Simulation summary

Formula & Symmetry & Case & lab value & Method & Remark & Result \\
\hline
KMg4Mn6O15 & Im-3m & - & - & r2SCAN+U & - & net moment 0.81 μB per atom \\
CuPS3 & P42/mnm & neutral S vacancy (V_S), sulfur-rich environment, lattice site 4f at (x, y, z) = (0.21, 0.21, 0) & - & r²SCAN & - & defect formation energy 1.29 eV \\
PbCoSiO4 & Cc & - & - & r2SCAN+U & - & volume 14.5 Å³ per atom \\
AgF3 (silver(III) fluoride) & P3221 & - & - & r²SCAN & - & net moment 0.00 μB per atom \\
PbSi7C3Ge5 & R3m & at 4 GPa & - & PET-MAD-S 1.6 (machine-learned potential) & - & volume 17.4 Å³ per atom \\
AgAlSeS & Cc & temp. 300 K & - & r²SCAN & - & lattice thermal conductivity within one 100 nm grain (a) 0.69 W/(m K); lattice thermal conductivity within one 100 nm grain (b) 0.63 W/(m K); lattice thermal conductivity within one 100 nm grain (c) 0.77 W/(m K) \\
YNiCu & P-6m2 & - & - & r²SCAN & - & states at the Fermi level per eV per atom of its element (Y 4d) 0.91; states at the Fermi level per eV per atom of its element (Ni 3d) 0.50; states at the Fermi level per eV per atom of its element (Cu 3d) 0.11 \\
MgZnPtO4(001) surface & Imma & outermost layer Zn, subsurface 2 O, from the bulk band edges & - & r²SCAN & - & surface electron affinity 3.41 eV \\
Ba2MnPoO6 & Fm-3m & - & - & r2SCAN+U & - & distance to the next valence band of its spin 0.00 eV \\
InS (indium(II) sulfide) & R3m & temp. 300 K & - & r2SCAN+rVV10 & - & median free path (heat carriers) 77 nm; median speed (heat carriers) 1.8 km/s; median lifetime (heat carriers) 39 ps \\
InAl2NP2 & Imm2 & - & - & HSE06 & - & lattice constant a 3.763 Å; lattice constant b 11.05 Å; lattice constant c 5.255 Å; density 3.719 g/cm³; mean distance to the nearest neighbour 2.096 Å; mean distance from In to its 4 nearest neighbours 2.389 Å \\
Bi2TeS2 & R3m & Te vacancy & - & r2SCAN+rVV10 with HSE06 band edges & further charges may be stable & transition level above valence band (+2/0) 0.75 eV; transition level below conduction band (+2/0) 0.40 eV \\
Rb2LaBiTe4 & P2/m & - & - & r2SCAN shifted to the HSE06 gap + SOC & - & calculated onset above band gap 0.22 eV; onset of direct absorption at 10 per μm 1.97 eV; direct absorption at 589 nm 18 per μm; efficiency of an ideal solar cell 0.5 μm thick by direct absorption 25.0 % \\
Sc2NiCu & P4/mmm & - & - & r²SCAN & - & plasma frequency 5.92 eV; rms Fermi velocity 5.49 ×10⁵ m/s; resistivity times mean free path 7.99 ×10⁻¹⁶ Ω m²; lowest plasma frequency 5.78 eV; highest plasma frequency 5.99 eV; resistivity times mean free path along best axis 7.81 ×10⁻¹⁶ Ω m² \\
C15 ZrV2 & Fd-3m & - & - & LAK & in its own antiferromagnetic order & net moment 0.00 μB per atom \\
AcIBr2 & Cmcm & - & - & r2SCAN+rVV10 & - & electron density of states mass 0.59 m_e; effective density of conduction states at 300 K 1.1e+19 per cm³; distance to the next conduction band 0.83 eV; hole mass 1.2 m_e; hole density of states mass 1.5 m_e; effective density of valence states at 300 K 4.4e+19 per cm³ \\
Pd4AgB & Immm & - & - & r²SCAN & - & mean Bader charge (Pd) -0.10 e; mean Bader charge (Ag) 0.10 e; mean Bader charge (B) 0.29 e \\
MgScGaO4 & Imma & N on the O site (N_O), Wyck. 8i, x/a = 0.24, y/b = 0.25, z/c = 0.0 & - & r2SCAN with HSE06 band edges & - & emission width at 300 K (electron capture at charge 0) 0.66 eV \\
BaP3 & C2/m & - & - & r2SCAN+rVV10 & - & highest phonon frequency 458 cm-1; mean phonon frequency 226 cm-1; Debye temperature of the mean phonon frequency 434 K; widest phonon gap 48 cm-1; zero point energy 42.0 meV/atom; isochoric specific heat at 298 K 0.383 J/(g K) \\
Ba3AgNb2O9 & C2/m & - & - & r²SCAN & - & electron mass (at 21° from [101]) 1.1 m_e; electron mass (along b) 1.1 m_e \\
Rb7AuO2I2 & Imm2 & - & - & r2SCAN+rVV10 & - & energy above hull 103 meV/atom; cohesive energy 2.62 eV/atom; density 3.85 g/cm³; formation energy with spin-orbit coupling -1.088 eV/atom \\
BaCaZnTe3 & Cmcm & electrons in the conduction band & - & HSE06 + SOC & - & Seebeck coefficient at 900 K (doping 1e+18 per cm³) -538 μV/K; Seebeck coefficient at 900 K (doping 1e+19 per cm³) -342 μV/K; Seebeck coefficient at 900 K (doping 1e+20 per cm³) -166 μV/K \\
TiCoAs & Pnma & - & - & r2SCAN + SOC & The undoped crystal's own electrons and holes change the coefficient by 10 μV/K or more up to 10²¹ per cm³ at 300 K, up to 10²¹ at 600 K and up to 10²¹ at 900 K, and the second set's often at heavier doping and lower temperature too. Those values, of which some even have their sign reversed, hang on the overlap, and on giving electrons and holes the same relaxation time. r2SCAN can close a real gap. HSE06 gives these bands no gap & undoped Seebeck coefficient with scattering by density of states (300 K) -56 μV/K; undoped Seebeck coefficient with scattering by density of states (600 K) -50 μV/K; undoped Seebeck coefficient with scattering by density of states (900 K) -37 μV/K \\
Na2ZnIn3 & Cm & (20-1) surface & - & r²SCAN & - & surface energy 0.38 J/m² \\
aragonite-type lead(II) carbonate & - & - & density 6.6 g/cm³ (cerussite, 298 K), bulk modulus 63 GPa (powder, high-pressure X-ray diffraction) & r²SCAN & - & shear modulus 22.9 GPa; Young's modulus 61.5 GPa; Poisson ratio 0.34; density 6.58 g/cm³; hydrostatic bulk modulus 61.3 GPa; universal anisotropy index 0.56 \\
3C-SiC & F-43m & Er-for-C substitution & - & r2SCAN with HSE06 band edges & further charges may be stable & unpaired electrons outside 4f shells (charge +3) 0.00; unpaired electrons outside 4f shells (charge +2) 1; unpaired electrons outside 4f shells (charge 0) 1 \\
La3Au3Sb4 & I-43d & - & - & r2SCAN+rVV10 and r2SCAN & - & electron Frohlich coupling 0.150; electron polaron binding 2.1 meV; electron polaron mass 0.32 m_e; hole Frohlich coupling 0.263; hole polaron binding 3.7 meV; hole polaron mass 1.2 m_e \\
Tm15H4O15F11 & P3m1 & - & - & r²SCAN & - & energy of formation -3.83 eV per atom \\
wolframite-type ScTaO4 & P2/c & - & - & r2SCAN0 & - & calculated smallest direct gap 6.950 eV \\
Ca2HfO4 & Pbam & Cl on the O site (Cl_O), 4g site at (0.23, 0.04, 0), under growth conditions most favorable to the defect & - & r2SCAN with HSE06 band edges & further charges may be stable & formation energy with Fermi level at valence band top (charge +1) -2.60 eV \\
La4Bi2N2S & C2/m & - & - & r2SCAN+rVV10 & - & elastic constant (C11) 66.2 GPa; elastic constant (C12) 39.1 GPa; elastic constant (C13) 11.0 GPa; elastic constant (C22) 81.2 GPa; elastic constant (C23) 51.5 GPa; elastic constant (C33) 84.3 GPa \\
Cu2O (red copper oxide) & Pn-3m & Na–Na defect pair (Na_Cu–Na_Cu) & - & r²SCAN & - & binding energy (positive if they attract) (Na_Cu(0) + Na_Cu(0) → Na_Cu–Na_Cu(0)) 0.30 eV \\